r2SCAN+rVV10 run on nickel gallium arsenide (Ni8GaAs2) [Immm] finished: rigidity modulus = 71 GPa, Young's modulus = 190 GPa
SCAN run on WRhCu2 intermetallic [P4/mmm] finished: ΔEf = 0.3 eV per atom
r2SCAN+rVV10 run on CrAsSe3 [Pnma], at 600 K finished: phonon thermal conductivity = 1.5 W/mK, lattice thermal conductivity κ_pure of isotopically pure material = 1.5 W/mK, κph with boundary scattering for 100 nm grains = 1.3 W/mK, thermal diffusivity α (lattice only) = 0.85 mm²/s, CV = 1.81 MJ/(m³ K), heat-capacity-weighted anharmonic phonon linewidth as a percentage of frequency = 2.9
r2SCAN + spin-orbit coupling run on ordered In0.5Al0.5N [Pna2_1], conduction-band electrons finished: maximum power factor divided by relaxation time at 300 K = 1.9 ×10¹⁰ W/(m K² s), maximum power factor divided by relaxation time at 600 K = 5.2 ×10¹⁰ W/(m K² s), maximum power factor divided by relaxation time at 900 K = 9.3 ×10¹⁰ W/(m K² s)
r2SCAN+rVV10 run on cesium lead uranium sulfide (Cs2PbUS4) [P2/m] finished: closest U–S contact distance = 2.67 Å, closest Pb–S contact distance = 2.96 Å, closest Cs–S contact distance = 3.39 Å
r2SCAN run on Fr2GeTe3O12 [R-3m] finished: average QTAIM charge of Fr = 0.93 e, average QTAIM charge of Ge = 2.62 e, average QTAIM charge of Te = 3.50 e, average QTAIM charge of O = -1.25 e
optPBE-vdW run on Ca3LaNi8 intermetallic [R3m], neutral nickel-site vacancy (site 2 of 4), simulation box of 36 atoms finished: N(E) within ~0.4 eV of EF = 0.758 states/eV per atom
r2SCAN+D4 run on CrB-type HfPt finished: average volume per atom = 19 Å³ per atom; vs expt.: HfPt (Pm-3m): volume 16.85 Å³/atom (diffraction)
HSE06 run on cubic ZnS(110) on Si3Ge(112) [diamond structure (110)], coincidence cell 4 (remark: this method missed its lab check) finished: ΔEv (ZnS relative to Si3Ge) = -1.99 eV, ΔEc (ZnS relative to Si3Ge) = 0.57 eV
r2SCAN run on Ge3Se4O2 [P1] finished: electron effective mass m* = 0.39 m0
r2SCAN run on cesium neptunium iridium oxide (Cs2NpIr3O12) [R-3m] finished: mean Cs Bader volume = 35.2 Å³, mean Np Bader volume = 14.0 Å³, mean Ir Bader volume = 10.9 Å³, mean O Bader volume = 13.3 Å³
r2SCAN run on Zr2Co3Si4 [Cmce] finished: mass density = 6.55 g/cm3
r2SCAN+rVV10 run on ordered Bi2Se0.5S2.5 [C2/m], (11-2) slab, Bi2S2-terminated, with SeS beneath finished: direction-averaged surface stress (tensile positive) = -0.1 N/m
HSE06 run on sodium thorium fluoride (Na2ThF6) [Immm] finished: theoretical lowest direct band-gap energy E_dir = 8.958 eV
r2SCAN run on InAlBP3 [P3m1], fixed InAlBAs3 cell finished: softest optical mode frequency at q = 0 (negative if unstable) = 76.40 cm^-1
r2SCAN+rVV10 with HSE06 band edges run on Pt2SnS6 [C2/m], N on S's site, site 4i at 0.33 0 0.9 finished: zero-phonon line (ZPL) for hole capture at q = -1 = 1.05 eV, Franck–Condon shift for hole capture at charge -1 = 0.34 eV, average phonon energy for hole capture in charge state -1 = 29 meV, lower bound on the electron–phonon coupling strength (Huang–Rhys S) for hole capture at defect charge -1 = 12.0, classical hole capture barrier from the configuration coordinate diagram (initial charge -1) = 0.36 eV, emission maximum assuming radiative hole capture by a center of charge -1 = 0.71 eV